Computed values

SnGa4As2Se [I-42m] by SevenNet-l3i5+D3(BJ) (machine-learned potential) => volume 24.9 Å³ per atom
B4PAsSb2 [Pmm2] by LDA (remark: doubtful: the gap is so narrow that the bands may be inverted) => mean electron effective mass 0.33 electron masses
Sc4Zr3TiIn4 [C2/m] by PET-OMat-S (machine-learned potential) => bulk modulus 79 GPa
AlLiCs2Cl6 [Fm-3m] by r²SCAN+D4 => lowest optical phonon at the zone centre (negative if imaginary) 63.17 cm⁻¹, mean electronic relative permittivity 2.895, long-wavelength refractive index (mean over directions) 1.702, birefringence (extraordinary less ordinary index) 0.000
TlPt5Si [P4/mmm] by r2SCAN => states at the Fermi level 0.43 per eV per atom
ordered Mg0.2Zn0.8Se [P3m1] by r2SCAN => electron density of states mass 0.15 m_e, effective density of conduction states at 300 K 1.4e+18 per cm³, distance to the next conduction band 0.26 eV, hole mass 1.2 m_e, hole density of states mass 1.6 m_e, effective density of valence states at 300 K 5.2e+19 per cm³
chalcopyrite CuGaTe2 [I-42d] by r²SCAN+rVV10 => bulk over shear modulus 2.04, longitudinal sound speed 3.99 km/s, transverse sound speed 2.17 km/s, mean sound speed 2.42 km/s, Debye temperature 241 K, minimum lattice thermal conductivity 0.52 W/(m K) [experimental value: longitudinal speed of sound = 3.98 km/s (roughly, by ultrasonic pulses), transverse speed of sound = 2.115 km/s (polycrystal, ultrasonic pulse-echo), mean speed of sound = 2.364 km/s (polycrystal, 295 K, ultrasonic pulse-echo), Debye temperature = 183 K (chalcopyrite)]
SnCo4S8 [F-43m] by r2SCAN => distance to the next valence band 0.00 eV